Simulation summary

formula	space group	system	functional	atomic volume [Å3/atom]	experiment
SRO327	No. 139	(110)-plane biaxial strain: -1%	PBEsol	13	unstrained Sr3Ru2O7 (I4/mmm): volume = 12.96 Å³/atom (diffraction)